{"formula": "LaYCd6", "sg": "P4/nmm", "case": "2 + 2 superlattice", "xc": "PET-OMAD-S (machine-learned potential)", "B0 [GPa]": 56}
{"formula": "rhombohedral magnesium palladium silicide (Mg2PdSi)", "sg": "R3m, no. 160", "xc": "r2SCAN", "bandwidth of hyperbolic dispersion [eV]": 0.01, "mean imaginary part of the interband dielectric function from 800 to 2500 nm": 8.0}
{"formula": "CaZnSi2O6 clinopyroxene", "case": "missing oxygen atom, 8f lattice site located at 0.14, 0.25, 0.68", "xc": "DD-RSH-CAM", "remark": "further charges may be stable", "ε(0/2+) − Ev [eV]": 5.20, "Ec − ε(0/2+) [eV]": 3.13}
{"formula": "tetragonal intermetallic Sc2RuAu", "sg": "P4/mmm, no. 123", "xc": "r2SCAN", "Sc 3d electron count per atom (filled states)": 1.8, "centre of gravity of the occupied Sc 3d states with respect to the Fermi energy [eV]": -2.27, "Ru 4d electron count per atom (filled states)": 7.5, "centre of gravity of the occupied Ru 4d states with respect to the Fermi energy [eV]": -2.15, "Au 5d electron count per atom (filled states)": 9.6, "centre of gravity of the occupied Au 5d states with respect to the Fermi energy [eV]": -5.35}
{"formula": "Ba2Sn", "sg": "Pnma", "case": "Sb on Sn's site, in the growth that favours it most", "xc": "r2SCAN with HSE06 band edges", "remark": "further charges may be stable", "defect formation energy ΔHD,q (q = +1, EF = EV) [eV]": -0.27, "defect formation energy ΔHD,q (q = 0, EF = EV) [eV]": 0.09}
{"formula": "hexagonal manganese monoxide", "sg": "P63mc, no. 186", "xc": "TASK", "remark": "not the ground state", "magnetic moment [μ_B/atom]": 2.50}
{"formula": "WS2", "sg": "P-62c", "xc": "r2SCAN+D4", "ρ [g cm⁻³]": 7.23, "signed distance to the hull of all other phases (positive above) [meV/atom]": 12, "expt.": "WS2 (tungstenite, hexagonal, P63/mmc): density = 7.733 g/cm³ (299 K, X-ray cell volume)"}
{"formula": "monoclinic rubidium potassium thallium iodide (RbK2TlI4)", "sg": "P2/m, no. 10", "xc": "PBEsol", "calculated energy gap [eV]": 3.35}
{"formula": "ε-dititanium nitride", "case": "neutral missing nitrogen atom, N-rich limit", "xc": "r2SCAN", "E_form [eV]": 4.60}
{"formula": "monoclinic C16H14Cu2I2N4S2", "sg": "P21/c, no. 14", "xc": "r2SCAN+rVV10", "CBM effective mass [m₀]": 3.80}
{"formula": "TiIrRhPb", "sg": "I-4m2", "xc": "HSE12", "DOS within ~0.2 eV of EF [states/eV per atom]": 0.069}
{"formula": "MgAu8Sn2", "sg": "Immm", "xc": "r2SCAN", "partial DOS of Au 5d states at EF per eV and Au atom": 0.077, "partial DOS of Sn 5s states at EF per eV and Sn atom": 0.081, "partial DOS of Sn 5p states at EF per eV and Sn atom": 0.46}
{"formula": "tetragonal MgInI2Cl", "sg": "P4/mmm, no. 123", "xc": "TPSSh", "mean atomic volume [Å³ per atom]": 33.0}
{"formula": "triclinic Ba31CaTi7SiN32(100)", "sg": "P1, no. 1", "xc": "r2SCAN", "remark": "may be polar", "surface energy σ [J m-2]": 0.60}
{"formula": "tetragonal intermetallic Ni2RhPt3", "sg": "P4/mmm, no. 123", "xc": "r2SCAN", "slope of ln(magnetic moment) vs. ln(volume)": 1.20, "bulk modulus [GPa]": 241}
{"formula": "cubic ordered Sr0.5Ca0.5Sn2", "sg": "F-43m, no. 216", "xc": "r2SCAN", "mean atomic volume [Å³ per atom]": 29.5}
{"formula": "tetragonal LaPtPO", "sg": "P4/nmm, no. 129", "xc": "r2SCAN", "calculated SOC-corrected band gap [eV]": 0.00}
{"formula": "cubic intermetallic GdMg3", "sg": "Fm-3m, no. 225", "xc": "r2SCAN", "Re(ε) at 633 nm": -3.9, "imaginary part of the dielectric constant at a wavelength of 633 nm": 23}
{"formula": "tetragonal lanthanum nickel gold arsenide (La2Ni4AuAs3)", "sg": "P-4m2, no. 115", "xc": "r2SCAN", "plasma frequency [eV]": 3.24, "Fermi-surface rms average of vF [×10⁵ m/s]": 3.84, "ρ0λ product [×10⁻¹⁶ Ω m²]": 19.4, "plasma frequency along the direction where it is lowest [eV]": 1.74, "highest plasma frequency ωp in any direction [eV]": 3.77, "ρλ product along the best axis [×10⁻¹⁶ Ω m²]": 14.7}
{"formula": "orthorhombic intermetallic Mn5In", "sg": "Cmmm, no. 65", "xc": "PBEsol", "mean atomic volume [Å³ per atom]": 12.3}
{"formula": "Ba3PdTe2O9", "sg": "P-3m1", "xc": "r2SCAN", "zz component of the Te electric-field-gradient tensor in its principal axis system [×10²¹ V/m²]": -3.34, "quadrupole asymmetry parameter for tellurium": 0.00}
{"formula": "monoclinic Ag6S2F", "sg": "C2/m, no. 12", "xc": "r2SCAN", "zz component of the S electric-field-gradient tensor in its principal axis system [×10²¹ V/m²]": 5.09, "quadrupole asymmetry parameter for sulfur": 0.61, "S quadrupolar coupling constant CQ (absolute value) [MHz]": 8.54, "frequency of the uppermost S NQR line [MHz]": 4.53, "zz component of the F electric-field-gradient tensor in its principal axis system [×10²¹ V/m²]": -4.30, "quadrupole asymmetry parameter for fluorine": 0.02}
{"formula": "monoclinic C2H8N2", "sg": "P21/c, no. 14", "case": "at 1 GPa", "xc": "rVV10", "mean atomic volume [Å³ per atom]": 6.5, "expt.": "C2H8N2 (P21/c) at ambient pressure: volume = 6.70 Å³/atom (296 K, diffraction)"}
{"formula": "orthorhombic Cs4SeF2", "sg": "Cmcm, no. 63", "xc": "r2SCAN+rVV10 shifted to the HSE06 gap", "long-wavelength index of refraction": 1.81, "optical permittivity ε_opt": 3.28, "refractive index at 589 nm": 1.88, "long-wavelength refractive-index anisotropy": 0.025, "birefringence Δn at 589 nm": 0.038, "Abbe value": 14}
{"formula": "amorphous Ta50Hf28Al22 oxide", "xc": "r2SCAN+rVV10", "remark": "a learned potential made the glass", "Cahill minimum lattice thermal conductivity at room temperature [W m⁻¹ K⁻¹]": 0.90, "high-temperature limit of the Cahill-Pohl minimum thermal conductivity [W m⁻¹ K⁻¹]": 1.0, "P-wave velocity VP [km s⁻¹]": 4.71, "transverse sound velocity [km s⁻¹]": 2.54}
{"formula": "hexagonal lanthanum nickel platinum boride (LaNiPt3B)", "sg": "P6/mmm, no. 191", "xc": "r2SCAN", "B0 [GPa]": 184}
{"formula": "cubic YbHg (110) on cubic PbSe (110)", "xc": "r2SCAN+rVV10", "remark": "this method failed a lab check: work of separation", "work of separation per unit area [J m-2]": 1.32}
{"formula": "rhombohedral lanthanum zinc ruthenium oxide (La2ZnRuO6)", "sg": "R-3, no. 148", "xc": "r2SCAN", "NV (300 K) [cm⁻³]": 6.6e+20, "VB1–VB2 splitting in the spin channel of the VBM [eV]": 1.81, "energy spacing ΔE between the α- and β-spin valence-band tops [eV]": 0.44}
{"formula": "tetragonal ordered Zn0.5Cd0.5O", "sg": "P4/mmm, no. 123", "case": "uniaxial strain ∥ [001]: +2.4%", "xc": "r2SCAN", "unit-cell parameter a [angstrom]": 3.176, "lattice constant c [angstrom]": 4.623, "ρ [g cm⁻³]": 7.469, "mean nearest-neighbour (NN) spacing [angstrom]": 2.246, "minimum distance from Zn to its nearest neighbors [angstrom]": 2.246, "maximum first-shell bond length around zinc [angstrom]": 2.312}
{"formula": "tetradymite (Bi2Te2S)", "sg": "R-3m, no. 166", "case": "shear strain of +4.5% between the [1-100] and [0001] directions", "xc": "HSE06+D3", "calculated energy gap [eV]": 0.70, "expt.": "unstrained Bi2Te2S (R-3m): band gap = 0.22 eV (polycrystal, from the Seebeck coefficient against temperature)"}
{"formula": "rocksalt hafnium mononitride(100)", "xc": "r2SCAN", "remark": "on (100), O next to Hf, H to N", "energy of dissociatively adsorbed H2O with adjacent fragments, using the r²SCAN functional [eV]": -0.80}
{"formula": "BaCa2Pb", "sg": "Cmcm", "xc": "SCAN", "calculated energy gap [eV]": 0.00}